When InCoTlCl₆ (C2, #5) is calculated with r2SCAN+U+rVV10, the formation energy is -1.2 eV/atom.

We ran DFT-PBEsol on In3AlSb4 (Pm) and found that its lowest optical phonon frequency at Γ (imaginary shown as negative) is 28.51 cm-1.

We ran r2SCAN+rVV10 with HSE06 band edges on a Cd antisite on the Y site (Cd_Y) in CdYCsSe₃ (Cmcm, #63) and found that its unpaired-spin count for q = +1 is 0.00, its unpaired-spin count for q = 0 is 1 and its unpaired-spin count for q = -1 is 0.00.

When CsAg2F7 (C2/c) is calculated with r2SCAN shifted to the HSE06 gap, the direct absorption onset at α = 1 μm⁻¹ is 3.14 eV, the calculated onset–gap separation (E_onset − E_gap) is 0.10 eV, the direct absorption onset at α = 10 μm⁻¹ is 3.24 eV, the α_direct at λ = 589 nm is 0.00 per μm and the ideal solar cell efficiency for a 0.5 μm thick absorber with direct absorption only is 3.1 %.

When a (001)-oriented surface of Y₂Ge (Pnma, #62) is calculated with r2SCAN+rVV10, the vacuum work function is 3.3 eV.

When VTi₂Mg (P4/mmm, #123) is calculated with DFT (r2SCAN), the Fermi-level DOS projected onto Ti 3d orbitals (per eV per Ti atom) is 0.72 and the Fermi-level DOS projected onto V 3d orbitals (per eV per V atom) is 0.56.

In the lab, C4H8I4Sn (P-421c) at ambient pressure shows a = 9.402, c = 7.405 Å (298 K, diffraction). We ran r2SCAN+D3(BJ) on C₄H₈I₄Sn (P-42₁c, #114) (pressurized to 6 GPa) and found that its unit cell dimension a is 8.605 Å, its lattice parameter c is 6.737 Å, its theoretical density is 4.543 g/cc, its nearest-neighbor distance averaged over all atoms is 1.387 Å, its d_min(H–first shell) is 1.081 Å and its maximum first-shell H–neighbour separation r_max is 1.082 Å.

Measurements on Li2GeO3 (Cmc21) find an optical gap of 6.0 eV. When Li2GeO3 (Cmc21) is calculated with r2SCAN0, the calculated band gap is 7.0 eV.

We ran r2SCAN+rVV10 on amorphous In85Mg15 oxide (remark: a learned potential made the glass) and found that its optical dielectric constant is 4.33 and its static dielectric constant is 14.6.

When NiAsO₂ (P1, #1) is calculated with r2SCAN+U, the calculated band gap is 1.2 eV.

We ran DSH on AlGaB₂N₄ (Pm, #6) (+3% biaxial strain in (010), no Poisson relaxation) and found that its calculated band gap is 5.3 eV.

When the (101) surface of SrCa4Se5 (C2/m) (ending in SrCa4Se5 over SrCa4Se5, from the bulk band edges) is calculated with r2SCAN+rVV10, the surface ionisation energy is 4.9 eV.

We ran hybrid DFT (HSE06) on Cs2RbCeF6 (P21/c) and found that its calculated minimum direct band gap is 3.82 eV.

We ran DFT (r2SCAN) on PbNa₄Si₂S₆ (C2, #5) and found that its hole eff. mass (9° from ab-plane normal) is 0.53 m0, its mh* (9° from a) is 2.3 m0 and its hole effective mass along b is 2.4 m0.

When Pd₅TiGe (P4/mmm, #123) is calculated with DFT (r2SCAN), the mean Bader basin volume V_Bader of Ti is 9.6 Å3, the mean Bader basin volume V_Bader of Pd is 17.0 Å3 and the mean Bader basin volume V_Bader of Ge is 13.0 Å3.

We ran r2SCAN+rVV10 on Bi₃La₄Ca₂N₂ (I4/mmm, #139) and found that its abs. cross section per particle volume (small sphere in water, 400–700 nm) is 7.6 μm²/μm³ and its abs. cross section per particle volume (small sphere in water, 700–1350 nm) is 2.8 μm²/μm³.

When n-type conduction in SnBaS₂ (P2₁/c, #14) is calculated with r2SCAN+SOC, the thermopower S with 1e+18 carriers/cm³ at 600 K is -620 μV/K, the thermopower S with 1e+19 carriers/cm³ at 600 K is -423 μV/K, the thermopower S with 1e+20 carriers/cm³ at 600 K is -235 μV/K and the thermopower S with 1e+21 carriers/cm³ at 600 K is -84 μV/K.

We ran DFT (r2SCAN) on Au₃Pd (Pmmn, #59) and found that its density of states at the Fermi energy including spin-orbit interaction is 0.30 per eV per atom.

We ran DFT (r2SCAN) on HfYN₂ (R-3m, #166) and found that its near-Fermi-level density of states (DOS, window half-width ≈ 0.2 eV) is 0.214 states/eV per atom, its average band velocity magnitude at EF is 9.099 10⁵ m/s, its direction-averaged Drude plasma frequency is 6.399 eV, its ħω_p,ab is 6.201 eV, its ħω_p,c is 6.775 eV and its ρ0λ averaged over transport directions is 11.87 10⁻¹⁶ Ω m².

We ran r2SCAN+rVV10 on Ag₃Br₂Cl₃ (Cm, #8) and found that its formation energy is -0.5 eV/atom.

When Sb₂OS₂ (C2/m, #12) is calculated with r2SCAN+rVV10, the electron affinity EEA of the free-standing monolayer is 3.35 eV, the monolayer thickness excluding van der Waals radii is 3.14 Å, the d_interlayer (bulk) is 5.37 Å and the minimum interatomic separation between neighbouring layers is 3.53 Å.

When Co(BF4)F (C2/c) is calculated with r2SCAN+U, the compression modulus is 24 GPa.

When Np₂RbCl₆ (P-1, #2) is calculated with hybrid DFT (HSE06), the calculated band gap is 2.2 eV.

In experiments on MnTbO3 (Pnma), the highest zone-centre phonon is 612.2 cm⁻¹ (powder, polarized micro-Raman at room temperature). When MnTbO₃ (Pnma, #62) is calculated with r2SCAN+U, harmonic (remark: without LO-TO splitting), the ω_max(Γ) is 625 cm-1.